{"formula": "Sc3NiZn2", "sg": "P4/mmm", "xc": "DFT-LDA", "density of electronic states g(E) within roughly 0.2 eV on either side of the Fermi level [states/eV per atom]": 0.781}
{"formula": "Au3Sn2Bi3", "sg": "Cmcm", "xc": "r2SCAN+rVV10", "real part of the dielectric function at 633 nm": -20, "imaginary part of the dielectric function at 633 nm": 30}
{"formula": "elemental nitrogen", "sg": "P6_3/mmc", "case": "biaxially strained by +2% in the (0001) plane", "xc": "PET-OMat-S+D3(BJ) (machine-learned potential)", "volume [Å³ per atom]": 22.1}
{"formula": "CuCoIrS4", "sg": "Imma", "xc": "r2SCAN meta-GGA", "DOS at the Fermi level (SOC included) [per eV per atom]": 0.56, "cohesive energy per atom with spin-orbit coupling (SOC) [eV atom⁻¹]": 4.31}
{"formula": "Sr3InRhO6", "sg": "R-3c", "case": "Sr-site Ce", "xc": "r2SCAN with HSE06 band edges", "remark": "further charges may be stable", "photoluminescence linewidth at 300 K for recombination of a conduction-band electron with the defect in charge state +2 [eV]": 0.48}
{"formula": "Na2PbI4", "sg": "Cmmm", "case": "I-site Te, at (0.24, 0, 0), Wyckoff 4g, synthesis conditions most conducive to this defect", "xc": "r2SCAN+rVV10 with HSE06 band edges", "formation energy (charge +2, Fermi level at VBM) [eV]": 1.36, "formation energy (charge +1, Fermi level at VBM) [eV]": 1.28, "formation energy (charge 0, Fermi level at VBM) [eV]": 1.71, "formation energy (charge -1, Fermi level at VBM) [eV]": 2.66}
{"formula": "C16H12CoO6", "sg": "P2_1/c", "xc": "r2SCAN+rVV10", "mean Co Bader volume [Å3]": 9.2, "mean H Bader volume [Å3]": 6.2, "mean C Bader volume [Å3]": 9.6, "mean O Bader volume [Å3]": 13.5}
{"formula": "zircon-type terbium chromate(V)", "xc": "HSE06 hybrid DFT", "volume [Å³ per atom]": 13.3, "lab value": "volume = 13.44 Å³/atom (diffraction)"}